First-principles data

1. B2NP (space group #26): HSE computed maximum gap around the Fermi energy 1.834 eV, computed occupied-unoccupied gap 1.834 eV
2. α-trisilicon tetranitride, Pt substitutional on Si (site 1 of 2), 1/12 substitution: PBEsol+SOC (remark: doubtful) computed maximum gap around the Fermi energy 1.152 eV; vs expt.: undoped Si3N4 (P31c): optical gap 5.6 eV (powder, diffuse reflectance edge)
3. TiSi3C4 (space group #38), neutral Li in an interstitial position, supercell of 64 atoms: LDA computed maximum gap around the Fermi energy 1.346 eV, computed occupied-unoccupied gap 0.000 eV
4. AgAlO2 (space group Pna21), As substituting for Al, 1 in 8: HSE computed maximum gap around the Fermi energy 2.062 eV, computed occupied-unoccupied gap 2.062 eV; vs expt.: undoped AgAlO2 (orthorhombic β, Pna21): band gap 2.95 eV
5. Ga3NAs2 (space group #20), In substitutional on Ga (next to 2 N), 1/12 substitution: r2SCAN+rVV10+SOC computed maximum gap around the Fermi energy 0.470 eV, computed occupied-unoccupied gap 0.470 eV
6. ZrF4 (zirconium(IV) fluoride), two-dimensional structure: HSEsol computed maximum gap around the Fermi energy 7.905 eV, computed occupied-unoccupied gap 7.905 eV
7. KNaLaNbO5 (space group #129), Ru substitutional on Nb, 1/4 substitution: HSE computed maximum gap around the Fermi energy 2.828 eV, computed occupied-unoccupied gap 2.828 eV, total spin moment per cell 3 μB
8. Ba4PbSn3O12 (space group #229), neutral Li in an interstitial position, supercell of 40 atoms: r²SCAN computed maximum gap around the Fermi energy 0.958 eV, computed occupied-unoccupied gap 0.000 eV
9. Cs3As (tricesium arsenide) (space group #185), neutral vacancy on the Cs sublattice (next to 3 As and 9 Cs), supercell of 24 atoms: HSE computed maximum gap around the Fermi energy 0.566 eV, computed occupied-unoccupied gap 0.000 eV
10. LaTl5S4 (space group #2), neutral vacancy on the S sublattice (next to 2 La and 4 Tl), supercell of 30 atoms: DD-RSH-CAM computed maximum gap around the Fermi energy 1.021 eV
11. orthorhombic copper metagermanate, F substitutional on O (3-fold site), 1/18 substitution: r2SCAN+D3(BJ) (remark: not the ground state) computed maximum gap around the Fermi energy 0.805 eV, computed occupied-unoccupied gap 0.000 eV; vs expt.: undoped CuGeO3 (Pmma): optical gap 3.5 eV (roughly, at an unstated temperature, from the absorption edge)
12. ordered AgCl0.5Br0.5 (space group #122): HSE computed maximum gap around the Fermi energy 2.565 eV, computed occupied-unoccupied gap 2.565 eV
13. NaZnP (space group #194), neutral Kr in an interstitial position, supercell of 24 atoms: HSE computed maximum gap around the Fermi energy 1.724 eV, computed occupied-unoccupied gap 1.724 eV
14. bixbyite diindium trioxide (space group #206), Rh substitutional on In (site 1 of 2), 1/16 substitution: PBE0 (remark: doubtful) computed maximum gap around the Fermi energy 2.547 eV; vs expt.: In2O3 (Ia-3): optical gap 3.75 eV (direct, undoped)
15. CsH6AsC2Se2 (space group #15), Bi substitutional on As, 1/4 substitution: PBEsol+D3(BJ) computed maximum gap around the Fermi energy 1.733 eV, computed occupied-unoccupied gap 1.733 eV
16. InGa3Al2P6 (space group #5), neutral In on the Al site, supercell of 36 atoms: r²SCAN computed maximum gap around the Fermi energy 1.885 eV, computed occupied-unoccupied gap 1.885 eV
17. tetragonal scheelite BiVO4 (space group I41/a), Ag substituting for Bi, 1 in 4: vdW-DF-C09 computed maximum gap around the Fermi energy 2.080 eV, computed occupied-unoccupied gap 0.041 eV
18. Bi2Sb2Se3Te3, I substitutional on Se (3-fold site) in a sheet, 1/6 substitution: HSE computed maximum gap around the Fermi energy 0.684 eV, computed occupied-unoccupied gap 0.000 eV
19. Ba4SSe3 (space group Pmmm): HSE computed maximum gap around the Fermi energy 2.865 eV, computed occupied-unoccupied gap 2.865 eV
20. IrAsTe (space group #198), O substitutional on As, 1/8 substitution: HSE computed maximum gap around the Fermi energy 0.420 eV, computed occupied-unoccupied gap 0.000 eV
21. InP (indium monophosphide): GW (G₀W₀@r2SCAN) computed maximum gap around the Fermi energy 1.135 eV, computed occupied-unoccupied gap 1.135 eV; vs expt.: band gap 1.35 eV (300 K)
22. FrLiHgSe2 (space group I-4m2), Cl substituting for Se, 1 in 10: HSE computed maximum gap around the Fermi energy 1.517 eV, computed occupied-unoccupied gap 0.000 eV
23. BaHAt (space group #129), neutral Ba self-interstitial, supercell of 24 atoms: DD-r2SCANH computed maximum gap around the Fermi energy 2.867 eV, computed occupied-unoccupied gap 0.000 eV, total spin moment per cell 2 μB, largest local spin magnetic moment μ_spin 0.142 μB
24. BaLaAlS4 (space group P21/m), Gd substituting for La, 1 in 4: HSE computed maximum gap around the Fermi energy 2.674 eV, computed occupied-unoccupied gap 2.674 eV, total spin moment per cell 7 μB, largest local spin magnetic moment μ_spin 7.026 μB